{"compound": "Rb2ScInBr6", "space_group": "#225", "method": "the RPA on the volume (on PBEsol's orbitals)", "V_RPA [Å³/atom]": 37.25}
{"compound": "Rb6Po2S", "space_group": "I4/mmm", "method": "the RPA on the volume (on PBEsol's orbitals)", "V_RPA [Å³/atom]": 47.99}
{"compound": "Li2BeF4", "space_group": "Fd-3m", "method": "the RPA on the volume (on PBEsol's orbitals)", "V_RPA [Å³/atom]": 8.29, "measured": "Li2BeF4 (R-3): volume = 10.82 Å³/atom (diffraction)"}
{"compound": "Ba2S3", "space_group": "I41md", "method": "the RPA on the volume (on PBEsol's orbitals)", "V_RPA [Å³/atom]": 28.56}